Calculated properties

r²SCAN+D4 predicts that LaBi$_2$O$_3$Cl$_3$ (P2$_1$/m) has a calculated bandgap energy of 3.68 eV.
As measured, unstrained Cu (Fm-3m) has a band gap of 0 eV (a metal, no gap). DFT-LDA gives fcc Cu (ε$_{biax}$ = -2.25% in the (001) plane) a calculated bandgap energy of 0.00 eV.
DFT (PBEsol) predicts that NaCl-type YAs (ε$_{biax}$ = -1.5% in the (001) plane) has a calculated bandgap energy of 0.00 eV.
As measured, unstrained Mg2SiO4 (forsterite, Pnma) has a band gap of 8.7 eV (300 K, normal-incidence specular reflectance). HSE06@PBE gives Mg2SiO4 (Fd-3m) (-1.6% biaxial strain in the (001) plane) a calculated bandgap energy of 7.14 eV.
In the lab, MgO (Fm-3m) shows a band gap of 8.0 eV (rock-salt, approximate value). LAK gives MgO (Fm$\bar{3}$m) a calculated bandgap energy of 5.95 eV.
Experimentally, CaTe (Fm-3m) has an optical gap of 4.1 eV. AM05 predicts that B1 CaTe has a calculated bandgap energy of 1.62 eV.
GLLB-SC predicts that GaAl2As3 (P3m1) (+1.5% biaxial strain in the (0001) plane, other dimensions held) has a calculated bandgap energy of 1.56 eV.
DFT (PBEsol) gives Ba$_2$SeO (P4/mmm) a calculated bandgap energy of 1.39 eV.
DFT (r2SCAN) predicts that SrLaAu$_2$Si$_2$ (P$\bar{6}$m2) (spin polarization neglected) has a calculated bandgap energy of 0.00 eV.
r²SCAN+rVV10 predicts that ThOsI (P4/nmm) has a calculated bandgap energy of 0.00 eV.
hybrid DFT (HSE06) predicts that ordered Sc$_{0.5}$Al$_{0.5}$N (P3m1) has a calculated bandgap energy of 4.57 eV.
DFT (r2SCAN) gives ScRu$_2$Be (Fm$\bar{3}$m) a calculated bandgap energy of 0.00 eV.
DFT (r2SCAN) gives BaCaMg$_4$P$_4$ (P$\bar{3}$m1) a calculated bandgap energy of 1.41 eV.
DFT (r2SCAN) gives Ba$_2$OF$_2$ (P$\bar{3}$m1) a calculated bandgap energy of 4.06 eV.
optB88-vdW predicts that KBrF$_4$ (I4/mcm) has a calculated bandgap energy of 2.99 eV.
hybrid DFT (HSE06) gives SrRuZnH$_6$ (F$\bar{4}$3m) a calculated bandgap energy of 3.62 eV.
HSE06@PBE predicts that ordered Cs$_{0.8}$Rb$_{0.2}$F (C2/m) has a calculated bandgap energy of 7.25 eV.
As measured, PbBi2Nb2O9 (Cmc21) has an optical gap of 2.88 eV (at an unstated temperature, by diffuse reflectance, on a powder). hybrid DFT (HSE06) gives PbBi2Nb2O9 (I4/mmm) a calculated bandgap energy of 2.40 eV.
Measurements on KBr (Fm-3m) at ambient pressure find a band gap of 7.5 eV. DFT (PBEsol) predicts that rock-salt KBr (under 6 GPa pressure) has a calculated bandgap energy of 4.98 eV.
In the lab, LiI (rock salt, Fm-3m) at ambient pressure shows a band gap of 6.1 eV (mostly low-temperature values). GLLB-SC gives LiI (Fm$\bar{3}$m) (under 2 GPa pressure) a calculated bandgap energy of 7.07 eV.
DFT (PBE) predicts that Mg4Au5Sn4 (P-43m) has a calculated bandgap energy of 0.00 eV.
hybrid DFT (HSE06) predicts that tetragonal double perovskite Cs$_2$AgAuCl$_6$ has a calculated bandgap energy of 0.97 eV.
r²SCAN+rVV10 gives LiH5TeO6 (P1) a calculated bandgap energy of 3.86 eV.
DFT (r2SCAN) gives Li$_3$YF$_6$ (R3) a calculated bandgap energy of 8.50 eV.